According to HSE06, Hf1 S2 (space group Pnma) has a lowest q = 0 optical phonon frequency ν$_{opt}$ (minus sign if imaginary) of 43.41 cm⁻¹.
At the r2SCAN with HSE06 band edges level, the point defect V$_{\mathrm{Zr}}$ in orthorhombic perovskite CaZrO$_3$ shows an E(−3/−4) - E$_{VBM}$ of 1.80 eV and an E$_{CBM}$ - E(−3/−4) of 3.84 eV.
According to r²SCAN, La2 Mg1 O6 Pd1 (space group P2$_1$/c) has a single-axis rms displacement u$_{rms}$ (La, 298 K) of 0.072 Å, a single-axis rms displacement u$_{rms}$ (Mg, 298 K) of 0.069 Å, a single-axis rms displacement u$_{rms}$ (Pd, 298 K) of 0.052 Å and a single-axis rms displacement u$_{rms}$ (O, 298 K) of 0.084 Å.
At the vdW-DF3-opt1 level, Ga2 Sb2 Se3 Te3 (space group P2/m) shows a DOS within ~0.2 eV of E$_F$ of 0.388 states/eV per atom.
At the r²SCAN level, CaY2Ni4In2 (space group C2/m) shows a plasma frequency of 3.40 eV, an rms Fermi velocity ⟨v_F²⟩^(1/2) of 3.73 ×10⁵ m/s, a ρ$_{0λ}$ product of 17.5 ×10⁻¹⁶ Ω m², a min. plasma freq. of 2.64 eV, a maximum Drude plasma frequency of 4.28 eV and a ρλ product along the best axis of 12.0 ×10⁻¹⁶ Ω m².
According to GGA-PBEsol, Te8 W5 (space group C2/m) has a DOS within ~0.4 eV of E$_F$ of 0.561 states/eV per atom.
At the r²SCAN level, Ir1 Mo4 Zr9 (space group P6$_3$/mmc) shows a ΔH$_f$ of -0.20 eV/atom.
According to GFN1-xTB (tight binding), Al4 As1 P3 (space group Pmm2) has a mean atomic volume of 21.4 Å3/atom.
According to r²SCAN, Y4SnPTe2 (space group P2/m) (remark: doubtful: it includes the strain energy of another functional's geometry) has a ΔH$_f$ of -1.52 eV/atom.
At the r2SCAN+rVV10 level, Hf3 P4 (space group P4/nmm) shows a ΔH$_f$ of -1.21 eV/atom.
According to HISS, Cu4 Te4 Ti1 (space group I$\bar{4}$2m) has an electron band mass of 0.67 m_e.
According to r²SCAN, S3 Se3 Zr2 (space group Pm) (remark: signs depend on the cell's orientation) has a second-harmonic generation coefficient d11 of -51.6 pm/V, a second-harmonic generation coefficient d31 of 6.32 pm/V, a second-harmonic generation coefficient d33 of 6.13 pm/V, a second-harmonic generation coefficient d13 of 4.80 pm/V, a second-harmonic generation coefficient d12 of 0.24 pm/V and a second-harmonic generation coefficient d32 of -0.20 pm/V.
According to r²SCAN, α-Sn (space group Fd-3m) has an elastic constant C$_{11}$ of 66.8 GPa, an elastic constant C$_{12}$ of 31.0 GPa and an elastic constant C$_{44}$ of 32.8 GPa. When it is measured, the C11 is 70 GPa (inelastic neutron scattering data), the C12 is 29 GPa (diamond) and the C44 is 36.2 GPa (gray tin).
At the r²SCAN level, Co2 Ga5 Sr1 (space group Immm) shows a modulus of rigidity of 42.9 GPa, an E of 105 GPa, a ν of 0.23, a mass per unit volume of 6.63 g/cm3, a bulk modulus of elasticity of 62.2 GPa and a universal anisotropy of 0.44.
According to r2SCAN+rVV10, amorphous C-N-Si-H (28 at.% N, 25 at.% Si and 5 at.% H, balance C, density 2.903 g/cm³) (remark: a learned potential made the glass; the alloy has partly unmixed) has a c$_v$ (harmonic, 500 K) of 1.07 kJ/(kg K) and a c$_v$ (harmonic, 600 K) of 1.18 kJ/(kg K).
According to r2SCAN shifted to the HSE06 gap, Li1 Lu1 O4 Si1 (space group Pnma) has a n (E ∥ a, λ = 589 nm) of 1.75, a RI at 589 nm (along b) of 1.73 and a refractive index n$_c$ at 589 nm of 1.72.